{"formula": "RhIn3", "sg": "Pm-3m", "xc": "DFT-r2SCAN", "mean Fermi velocity [10⁵ m/s]": 4.988}
{"formula": "La2OsGe2", "sg": "Cmcm", "xc": "r²SCAN+rVV10", "magnetic moment [μB/atom]": 0.0}
{"formula": "Cs2Ni3S4", "sg": "Fddd", "xc": "DFT-r2SCAN", "density [g/cm³]": 4.28, "energy above competing phases [meV/atom]": -105, "cohesive energy [eV/atom]": 3.91}
{"formula": "Sr2PbTiO6", "sg": "P4/mmm", "xc": "DFT-PBE", "volume [Å³/atom]": 14}
{"formula": "hexagonal lithium peroxide", "sg": "P6_3/mmc", "case": "at a pressure of 4.5 GPa", "xc": "PET-MAD-S 1.6+D3(BJ) (machine-learned potential)", "mean lattice thermal conductivity at 300 K [W/(m K)]": 12.92, "lattice thermal conductivity across the c axis at 300 K [W/(m K)]": 14.55, "lattice thermal conductivity along the c axis at 300 K [W/(m K)]": 9.650, "mean lattice thermal conductivity at 300 K with a single isotope of each element [W/(m K)]": 13.15}
{"formula": "InSc2BN4", "sg": "Cm", "xc": "SevenNet-0 (machine-learned potential)", "lowest optical phonon at the zone centre (negative if imaginary) [cm⁻¹]": 90.21}
{"formula": "HfZr2CN2", "sg": "P3m1", "xc": "DFT-PBE", "density of states within about 0.2 eV of the Fermi level [states/eV per atom]": 0.291}
{"formula": "Bi4Ni5S4", "sg": "Fmm2", "xc": "r²SCAN+rVV10", "volume [Å³/atom]": 19}
{"formula": "HfRh2Be", "sg": "Fm-3m", "xc": "DFT-r2SCAN", "formation energy [eV/atom]": -0.8}
{"formula": "CsAs2F7", "sg": "P-1", "xc": "DFT-r2SCAN", "density [g/cm³]": 3.56, "cohesive energy [eV/atom]": 3.71}
{"formula": "Ti3Fe4Ge4", "sg": "Immm", "xc": "DFT-r2SCAN", "magnetic moment [μB/atom]": 0.0}
{"formula": "BaBr2·2H2O", "sg": "I4mm", "xc": "r²SCAN+rVV10", "hole self-trapping energy [eV]": 0.82, "depth of the self-trapped hole's level [eV]": 2.28}
{"formula": "Lu2MgSe4", "sg": "Fd-3m", "xc": "DFT-HSE06", "computed least direct gap [eV]": 2.29}
{"formula": "Si: silicon with 1 As and 1 B added, and 3 Si removed, structure b7c446", "xc": "PBEsol", "energy from the start [eV]": -0.29}
{"formula": "Pb6LaO7Br", "sg": "Cmcm", "xc": "r²SCAN+rVV10", "formation energy [eV/atom]": -1.7}
{"formula": "α′-Ag3In", "sg": "Pm-3m", "case": "-1% biaxial strain in the (001) plane", "xc": "DFT-r2SCAN", "remark": "doubtful: the k-mesh, or the interpolation on it, may be too coarse", "lowest optical phonon at the zone centre (negative if imaginary) [cm⁻¹]": 84.28}
{"formula": "La3CO2I3", "sg": "C2/m", "xc": "r²SCAN+rVV10", "volume [Å³/atom]": 27}
{"formula": "CaAlN", "sg": "P4/nmm", "xc": "DFT-r2SCAN", "density [g/cm³]": 2.81, "energy above competing phases [meV/atom]": 164, "cohesive energy [eV/atom]": 4.43, "states at Fermi level [per eV per atom]": 0.13}
{"formula": "LaAuOS", "sg": "P4/nmm", "xc": "r²SCANh", "computed band gap [eV]": 1.3}
{"formula": "Cd2TeS", "sg": "Cm", "xc": "PET-OMAD-S (machine-learned potential)", "transverse speed of sound in a polycrystal [km/s]": 1.625, "elastic Debye temperature [K]": 177.0}
{"formula": "NaV2O4", "sg": "C2/m", "xc": "DFT-PBE", "largest atomic moment [μB]": 1.02, "magnetisation [T]": 0.00, "size of the spin polarisation at Fermi level [%]": 0.0, "lead of parallel spins over the best other order [meV per magnetic atom]": -7}
{"formula": "CoPt2", "sg": "Immm", "xc": "DFT-r2SCAN", "density [g/cm³]": 17.65, "energy above competing phases [meV/atom]": 51, "cohesive energy [eV/atom]": 5.46, "states at Fermi level [per eV per atom]": 0.66}
{"formula": "CuPtAsS2", "sg": "Cmc2_1", "xc": "DFT-r2SCAN", "volume [Å³/atom]": 18, "lab value": "volume = 17.45 Å³/atom (diffraction)"}
{"formula": "Bi2Sb2Se3STe2", "sg": "Pm", "case": "sheet, 2 layers thick", "xc": "PBE+D3(BJ)", "cleavage energy [J/m2]": 0.4}